Calculated properties

Crystal; Symmetry; System; Method; Result; observed
Ag₂In; Cmcm, orthorhombic; biaxial ε_∥ = +0.75%, (001) plane; DFT-r2SCAN; "lattice constant a 9.077 Å; lattice constant b 5.278 Å; lattice constant c 4.779 Å; density 9.589 g/cm³; mean distance to the nearest neighbour 2.921 Å; shortest distance from In to its first shell of neighbours 2.948 Å"; -
Y3Cu2Pd2Ga4; Cm; +3% biaxial strain in the (001) plane; DFT-r2SCAN; "lattice constant a 16.19 Å; lattice constant b 4.271 Å; lattice constant c 6.731 Å; density 7.089 g/cm³; mean distance to the nearest neighbour 2.663 Å; shortest distance from Pd to its first shell of neighbours 2.547 Å"; -
Ti₂Mo; I4/mmm, tetragonal; -; DFT-r2SCAN; "lattice constant a 3.212 Å; lattice constant c 9.553 Å"; -
PbBrI; R3̄m, rhombohedral; substitutional chlorine on the iodine site (Cl_I), 1 out of 8; r2SCAN+rVV10; "lattice constant a 4.491 Å; lattice constant c 39.22 Å; mean distance from the doped site to its 3 nearest neighbours 2.915 Å; change in volume per atom -1.564 %"; -
MgZnSeTe; R3m, rhombohedral; substitutional bismuth on the selenium site (Bi_Se), 1 out of 16; DFT-r2SCAN; "lattice constant a 4.302 Å; lattice constant c 20.90 Å; mean distance from the doped site to its 4 nearest neighbours 2.798 Å; change in volume per atom 1.040 %"; -
spinel ZnCo₂O₄; -; -; DFT-PBE; lattice constant a 8.152 Å; a = 8.047 Å (spinel)
Hf₃Si₂; P4/mbm, tetragonal; -; PBE0; "lattice constant a 7.006 Å; lattice constant c 3.678 Å"; a = 7, c = 3.671 Å (U3Si2 type)
Sr₂SnS₃; C2/c, monoclinic; -; DFT-r2SCAN; "lattice constant a 7.338 Å; lattice constant b 12.69 Å; lattice constant c 7.333 Å; density 4.026 g/cm³; mean distance to the nearest neighbour 2.977 Å; β of the conventional cell 109.5 °"; -
AlB2-type MgB2; P6/mmm; -; BLYP; "lattice constant a 3.083 Å; lattice constant c 3.559 Å"; a = 3.084, c = 3.525 Å (polycrystal, X-ray diffraction)
Ag₉In₅; P3m1, trigonal; substitutional aluminum on the indium site (Al_In) (site 2 of 5), x_Al = 6.67%; DFT-r2SCAN; "lattice constant a 3.036 Å; lattice constant c 35.23 Å; mean distance from the doped site to its 9 nearest neighbours 2.961 Å; change in volume per atom -0.827 %"; -
LaScNi2Ga2; P-3m1; -; DFT-r2SCAN; "lattice constant a 4.275 Å; lattice constant c 6.967 Å; density 6.638 g/cm³; mean distance to the nearest neighbour 2.653 Å; shortest distance between two atoms 2.469 Å"; -
C8H6N2O2S4; P-1; -; HSE06+D3; "lattice constant a 4.820 Å; lattice constant b 5.542 Å; lattice constant c 10.79 Å; density 1.719 g/cm³; mean distance to the nearest neighbour 1.292 Å; shortest distance from S to its first shell of neighbours 1.629 Å"; a = 4.733, b = 5.627, c = 10.879 Å (single crystal, 298 K, single-crystal X-ray diffraction, on the paper's own axes)